{"compound": "MoZn₃N₄", "space_group": "No. 31", "method": "AFQMC on the volume (with the RPA's size correction)", "B_AFQMC [GPa]": 152.3, "V_AFQMC [A^3/atom]": 12.30, "volume correction ΔV/V from AFQMC [%]": 1.7, "measured": "volume = 12.33 Å³/atom (295 K, diffraction)"}